Simulation summary

KMgAs in P4/nmm by revTPSS (remark: doubtful) -> m$_h$* (harmonic average over directions) 0.668 mₑ
Ta$_4$Ir$_7$Si$_6$ in Im$\bar{3}$m, non-spin-polarized by PBE -> volume 15.0 Å³ per atom
TaSiC$_2$ in R$\bar{3}$m by PBEsol -> volume 9.7 Å³ per atom
RbNbCl6 in F-43m by r²SCAN+rVV10 -> density ρ 2.70 g/cm³, E$_{compound}$ − E$_{competing}$ phases 26 meV per atom, atomisation energy per atom 3.73 eV atom⁻¹
CrNiAs in P$\bar{6}$2m by PBE -> formation energy per atom -0.20 eV atom⁻¹
SrPb$_2$Cl$_6$ in P$\bar{6}$2m by HSE06 -> theoretical minimum direct energy gap 4.23 eV
CaAu$_2$Ge$_2$ in P4/nmm by r²SCAN -> density ρ 9.34 g/cm³, E$_{compound}$ − E$_{competing}$ phases 47 meV per atom, atomisation energy per atom 3.79 eV atom⁻¹, N(E$_F$) 0.32 per eV per atom; vs measured: CaAu2Ge2 (ThCr2Si2 type, I4/mmm): density 9.58 g/cm³ (X-ray density, X-ray diffraction)
BaFeO$_3$ in P6$_3$mc by r²SCAN -> maximum local magnetic moment 3.59 μB, magnetization 0.00 T, energy advantage of parallel spin alignment over the best alternative arrangement -42.3 meV per magnetic atom; vs measured: BaFeO3 (cubic perovskite, Pm-3m): saturation moment per atom 0.7 μB (powder, in a saturating field, magnetisation)
(021)-oriented SrNiSn$_2$ surface in Cmcm, non-spin-polarized by PBE -> specific surface energy 0.81 J/m^2
ullmannite-type NiSbSe by r²SCAN+rVV10 -> formation energy per atom -0.33 eV atom⁻¹
kesterite-type Cu$_2$ZnSiTe$_4$, temperature: 600, doping: 20 by r²SCAN -> electron conductivity effective mass m*$_c$ (n = 10²⁰ cm⁻³, T = 600 K) 0.39 mₑ, peak thermoelectric power factor (PF) for electrons along the most favorable axis at 600 K with a constant relaxation time of 10 fs 23.1 μW/(cm K²), conductivity effective mass at a hole concentration of 10²⁰ cm⁻³ and 600 K 0.50 mₑ, complexity factor (p-type, 10²⁰ carriers/cm³, 600 K) 5.2, doping-optimized p-type power factor along the most favorable axis at 600 K for a 10 fs scattering time 43.9 μW/(cm K²)
KLiNi$_2$O$_4$ in C2/m by r²SCAN+U -> total magnetic moment per atom 0.00 μB per atom
monoclinic copper difluoride by r²SCAN+rVV10 -> volume 11.3 Å³ per atom; vs measured: volume 11.57 Å³/atom (diffraction)
CrGeVAsO$_8$ in Imm2 by r²SCAN -> maximum local magnetic moment 2.28 μB, magnetization 0.00 T, energy advantage of parallel spin alignment over the best alternative arrangement -1.9 meV per magnetic atom
TiRh$_6$SiB$_3$ in P$\bar{6}$m2, temperature: 300 by PET-OMAD, anharmonic (SCPH), on a structure that the potential relaxed and DFT didn't -> minimum static SCPH frequency in the supercell at room temperature with a machine-learning interatomic potential 34 cm⁻¹, lowest static phonon frequency among unit-cell-doubling modes at room temperature from SCPH using a machine-learning interatomic potential 34 cm⁻¹, degree of anharmonicity σ at room temperature from SCPH with a machine-learning potential 0.24, SCPH phonon free energy at room temperature using a machine learning interatomic potential 8.8 meV per atom, SCPH stabilisation temperature with a machine-learned force field 0.0 K
CaFeF$_6$ in P2$_1$/c by r²SCAN+U -> theoretical minimum direct energy gap 0.75 eV